Simulation summary

Q: What does MACE-MPA-0 (machine-learned potential) give for VNbWP3 (R3)?
A: The V/N is 14.5 Å^3/atom.

Q: What does HSE06 give for SiS (Cmcm)?
A: The V/N is 25.5 Å^3/atom.

Task: estimate the r²SCAN result for ZnB9N (R-3m).
Answer: V/N 7.8 Å^3/atom

Task: estimate the r²SCAN+rVV10 result for CsLiZrBr6 (P-31c).
Answer: V/N 36.9 Å^3/atom

Q: What does optB86b-vdW give for Cs2CdGe3S8 (P212121)?
A: The V/N is 27.9 Å^3/atom.
Measurements on Cs2CdGe3S8 (P212121) find a volume of 28.32 Å³/atom (293 K, diffraction).

Q: What does r²SCAN give for RhTe (P63/mmc)?
A: The V/N is 20.0 Å^3/atom.
In experiments on RhTe (P63/mmc), the volume is 19.51 Å³/atom (diffraction).

Task: estimate the TM result for MnAlTe (F-43m) (remark: not the ground state).
Answer: V/N 21.6 Å^3/atom

Q: What does SevenNet-0 (machine-learned potential) give for Ti4Ru (R-3m)?
A: The V/N is 16.1 Å^3/atom.

Task: estimate the PET-MAD-S 1.6 (machine-learned potential) result for LaZr (Pm-3m).
Answer: V/N 28.1 Å^3/atom

Task: estimate the r²SCAN result for AmTeO5 (P-1).
Answer: V/N 13.7 Å^3/atom

Task: estimate the r²SCAN result for Sc2OSe2 (Pnma).
Answer: V/N 18.7 Å^3/atom

Task: estimate the r²SCAN result for TiGeO4 (Cmmm).
Answer: V/N 9.9 Å^3/atom

Task: estimate the LDA result for BiSbTe5 (Cm).
Answer: V/N 34.4 Å^3/atom

Task: estimate the r²SCAN+D4 result for cubic trihafnium tetranitride (I-43d).
Answer: V/N 10.7 Å^3/atom
In experiments on Hf3N4 (I-43d), the volume is 10.75 Å³/atom (diffraction).

Task: estimate the r²SCAN+rVV10 result for Mg4InPSe4 (Pmc21).
Answer: V/N 25.9 Å^3/atom

Q: What does GGA-PBEsol give for Ga2STe2 (Imm2)?
A: The V/N is 27.9 Å^3/atom.